cotunnite-type PbF2: theory against experiment

Heat capacity at 300 K
- calculated, PET-OMAD-S (machine-learned potential): 72.93 J/(K mol PbF2)
- calculated, r²SCAN: 72.24 J/(K mol PbF2)
- calculated, GGA-PBEsol: 72.15 J/(K mol PbF2)
- calculated, r²SCAN, quasi-harmonic to first order, at constant pressure, with the electrons' part, if any: 72 J/(K mol PbF2)
- measured: 72.3 J/(mol K) (heat capacity, orthorhombic)
- measured: 17.27 cal/(mol K) (heat capacity, α, 298 K)
- measured: 74.01 J/(mol K) (heat capacity, 298.15 K, handbook compilation)